First-principles data

Compound	Space group	System	Method	Volume [Å³ per atom]	experimental value
Hf2N2Se	P63/mmc	+1.6% biaxial strain parallel to (0001)	MS0	15.0	-
NdNaSiS4	P21/m	-	DFT-r2SCAN	23.4	-
alpha-Zn3P2	P42/nmc	-1.2% uniaxial strain along [001]	DFT-r2SCAN	18.2	unstrained Zn3P2 (P42/nmc): volume 18.59 Å³/atom (diffraction)
MnCu3La3O7	R3m	-	r2SCAN+U	17.3	-